In experiments on B (amorphous), the smallest direct gap is 2.08 eV (298 K, onset of direct absorption, tentative assignment, 0.37 um film, optical absorption). We ran optB88-vdW on α-boron (R-3m) (at 5 GPa) and found that its calculated minimum direct band gap is 1.748 eV.

When InTaSeS (P3m1) is calculated with DFT (r2SCAN), the formation energy is -0.9 eV/atom.

We ran DFT-PBEsol on ordered Mg<sub>0.5</sub>Zn<sub>0.5</sub>Ir (Fm-3m) and found that its volume per atom is 14 A^3/atom.

When Li<sub>7</sub>Ge<sub>2</sub> (P-3m1) is calculated with DFT (r2SCAN), the total magnetic moment per atom is 0.0 Bohr magnetons per atom.

We ran HSE06@PBE on Na<sub>2</sub>HgO<sub>2</sub> (I4/mmm) (at 5 GPa) and found that its calculated band gap is 2.9 eV.

We ran PET-OMat-S (machine-learned potential) on AgCuIn<sub>2</sub> (P-3m1) (remark: without LO-TO splitting) and found that its maximum zone-center phonon frequency (no LO-TO splitting) is 181 cm⁻¹.

When LuCuO<sub>2</sub> (R-3m) is calculated with DFT (r2SCAN), the ρ<sub>calc</sub> is 7.76 g/cm^3, the decomposition energy ΔE<sub>d</sub> (compound minus competing phases) is 28 meV per atom and the cohesive energy (E<sub>coh</sub>) is 6.05 eV/atom.

We ran DFT-PBE on Zr<sub>2</sub>Co<sub>11</sub> (R-3m) and found that its formation energy is 0.0 eV/atom.

In experiments on LiCl (Fm-3m), the highest zone-centre phonon is 201 cm⁻¹ (film, far-infrared transmission). When rock-salt lithium chloride (at 5 GPa) is calculated with DFT-PBEsol (remark: without LO-TO splitting), the maximum zone-center phonon frequency (no LO-TO splitting) is 284 cm⁻¹.

We ran r²SCAN+rVV10 on BaInAlSe<sub>4</sub> (Ama2) and found that its volume per atom is 30 A^3/atom.

We ran DFT (r2SCAN) on Sc<sub>3</sub>Ni<sub>3</sub>SiAs<sub>2</sub> (P-62m) and found that its ρ<sub>calc</sub> is 6.06 g/cm^3, its decomposition energy ΔE<sub>d</sub> (compound minus competing phases) is 57 meV per atom, its cohesive energy (E<sub>coh</sub>) is 5.08 eV/atom and its Fermi-level density of states is 0.48 per eV per atom.

When iron(II) fluoride (FeF<sub>2</sub>) (Pbca) is calculated with r²SCAN+U, the maximum altermagnetic splitting ΔE<sub>max</sub> is 0.02 eV, the mean altermagnetic spin-splitting energy ⟨ΔE⟩ is 0.004 eV and the energy by which the lowest altermagnetic ordering is favored over its best non-AM competitor is 2.1 meV per magnetic atom.

We ran DFT-PBEsol on the (11-20) K<sub>4</sub>ZnP<sub>2</sub> surface (R-3m) (13.9 Å film) and found that its VBM depth below vacuum is 2.8 eV.

When CaPdIn<sub>2</sub> (Cmcm) is calculated with DFT (r2SCAN), the ρ<sub>calc</sub> is 6.87 g/cm^3, the decomposition energy ΔE<sub>d</sub> (compound minus competing phases) is -42 meV per atom, the cohesive energy (E<sub>coh</sub>) is 3.46 eV/atom and the Fermi-level density of states is 0.39 per eV per atom.

We ran PBE+D3 on a 2D sheet of CdI2-type tin diselenide (1 layer) and found that its cleavage energy is 0.3 J m-2.

We ran r²SCAN+rVV10 on copper(I) vanadate (Cu<sub>3</sub>VO<sub>4</sub>) (I-42m) and found that its ρ<sub>calc</sub> is 5.59 g/cm^3, its decomposition energy ΔE<sub>d</sub> (compound minus competing phases) is 64 meV per atom and its cohesive energy (E<sub>coh</sub>) is 4.95 eV/atom.

We ran a calculation of effective masses (r²SCAN on HSE06's structure, without spin-orbit coupling) on tritin tetroxide (Sn<sub>3</sub>O<sub>4</sub>) (P2<sub>1</sub>/c) and found that its minimum eigenvalue of the hole effective-mass tensor is 0.62 m_0, its highest hole effective mass in any crystal direction is 8.18 m_0, its VB1–VB2 splitting at the VBM is 0.68 eV, its minimum energy separation to the next conduction band for states near the CBM is 0.47 eV, its minimum splitting between the top two valence bands near the VBM is 0.09 eV and its absolute CBM offset between spin channels is 0.00 eV.

When Zn3SSe2 (P3m1) is calculated with GW (G0W0@PBE), the calculated minimum direct band gap is 1.920 eV.

When SmSiO<sub>2</sub>N (P4/mmm) is calculated with DFT-PBE, the formation energy is -2.2 eV/atom.

In the lab, BiFeO3 (R3c) shows a Néel temperature of 673 K (approximate, G-type). When rhombohedral bismuth ferrite (R3c) (transition: Néel) is calculated with r²SCAN linear response, Monte Carlo, the antiferromagnetic ordering temperature T_N from linear-response exchange parameters is 653 K.

In the lab, HgGa2S4 (I-4) shows a smallest direct gap of 2.85 eV (single crystal, 300 K, approximate, onset of direct transitions, Schottky barrier photosensitivity spectrum). We ran r²SCAN+D3(BJ) on defect chalcopyrite HgGa2S4 (I-4) and found that its calculated minimum direct band gap is 2.140 eV.

We ran optB88-vdW on a sheet of 3R-NbS2 (R3m) (5 layers) and found that its cleavage energy is 0.5 J m-2.

When delafossite CuCoO<sub>2</sub> is calculated with DD-r²SCANH with spin-orbit coupling, the calculated band gap is 2.0 eV.

When Cs<sub>2</sub>Ni<sub>3</sub>S<sub>2</sub> (R-3m) is calculated with DFT (r2SCAN), the maximum magnetic moment on an individual atom is 0.67 μB, the μ<sub>0M</sub> is 0.12 T, the abs((N_↑ − N_↓)/(N_↑ + N_↓)) at E<sub>F</sub> is 100 % and the E(lowest non-FM order) − E(FM) is 0.0 meV per magnetic atom.